Compound  Space group  System  Method  Remark  Result  observed
Y$_{5}$Sb$_{4}$S  Immm, no. 71  -  r2SCAN+rVV10  -  total DOS at the Fermi energy calculated with SOC 0.23 per eV per atom  -
film of Al$_{0.8}$Zn$_{0.2}$O$_{1.4}$ on GaN  -  -  r2SCAN with hybrid band edges  a learned potential made the glass; this method failed a lab check: barrier for electrons  band offset CBM(Al$_{0.8}$Zn$_{0.2}$O$_{1.4}$) − CBM(GaN) 1.96 eV  -
film of PScO$_{4}$ on GaN  -  -  r²SCAN  a learned potential made the glass  dielectric layer mass density 2.584 g/cm^3; ε$_{∞}$ of the gate dielectric 2.662  -
alpha-quartz silicon dioxide  P3$_{2}$21, no. 154  (C$_{\mathrm{Si}}$ + Ga$_{\mathrm{Si}}$) complex  HSE06  -  E$_{bind}$ (Fermi level in the middle of the gap, > 0 is attractive) 0.51 eV; E$_{bind}$ (neutral pair from neutral constituents, > 0 is attractive) 1.23 eV  -
Tl$_{3}$OBr  P6$_{3}$/mmc, no. 194  -  r2SCAN+rVV10 shifted to the HSE06 gap  -  zero-frequency electronic refractive index 2.67; ε$_{∞}$ 7.15; optical constant n at 589 nm 3.08; double refraction at long wavelengths 0.208; birefringence at 589 nm 0.323; direct optical absorption onset E$_{onset}$ at 1 μm⁻¹ 1.86 eV  -
La$_{4}$In$_{2}$S  C2/m, no. 12  -  r²SCAN  -  N(E$_{F}$) 0.80 per eV per atom  -
Sr2Cu2TeO6Br2  P21/c  at 600 K  r²SCAN  -  phonon frequency at which cumulative κ$_{lat}$ reaches 50% of the total 45 cm^-1; phonon frequency at which cumulative κ$_{lat}$ reaches 90% of the total 270 cm^-1  -
SrCaRh2Ge2  P4mm  -  r²SCAN  -  4d orbital population per Rh atom (occupied states) 8.5; E$_{F}$-referenced center of mass of the occupied Rh 4d partial DOS -2.96 eV; 4s orbital population per Ge atom (occupied states) 1.5; E$_{F}$-referenced center of mass of the occupied Ge 4s partial DOS -9.08 eV; 4p orbital population per Ge atom (occupied states) 3.3; E$_{F}$-referenced center of mass of the occupied Ge 4p partial DOS -3.13 eV  -
Ca$_{3}$N$_{2}$ (calcium nitride)  C2/m, no. 12  -  r²SCAN  -  V/N 17.1 Å3/atom  -
RuCuAl$_{2}$  P4/mmm, no. 123  -  r²SCAN  -  N(E$_{F}$) 0.30 per eV per atom  -
zincblende magnesium telluride  -  H$_{\mathrm{i}}$ defect, growth conditions most conducive to defect formation  r2SCAN+rVV10 with HSE06 band edges  -  defect formation energy ΔH$_{D}$,q (q = +1, E$_{F}$ = E$_{V}$) 0.70 eV; defect formation energy ΔH$_{D}$,q (q = -1, E$_{F}$ = E$_{V}$) 3.62 eV  -
C11H8Br2  P21  -  r2SCAN+rVV10  -  energy separation between the two highest valence bands 0.00 eV  -
Ni$_{5}$ZnAl$_{2}$  Cmmm, no. 65  -  AM05  doubtful: it includes the strain energy of another functional's geometry  ΔE$_{f}$ -0.50 eV/atom  -
CaIn$_{2}$F$_{8}$  C2/m, no. 12  H$_{\mathrm{i}}$ defect  r2SCAN with HSE06 band edges  -  transition level ε(1+/0) measured from the VBM 5.40 eV; transition level ε(1+/0) measured down from the CBM 1.50 eV  -
PrOs$_{2}$Si$_{2}$  I4/mmm, no. 139  -  r²SCAN  -  intraband plasma frequency Ω$_{p}$ 4.7 eV; rms Fermi velocity √⟨v_F²⟩ 0.56 ×10⁶ m/s; total DOS at the Fermi level (both spins) 0.46 per eV per atom; electron-phonon coupling strength 0.29; electron–phonon transport coupling constant λ$_{tr}$ 0.31; energy below which phonons contribute 50% of the transport coupling constant λ$_{tr}$ 15 meV  -
Ca$_{2}$N (dicalcium nitride)  R-3m, no. 166  -  r²SCAN  -  plasma frequency along the a axis 3.4 eV; ħω_p,c 0.88 eV  plasma energy 2.78 eV (Drude-Lorentz fit to reflectivity)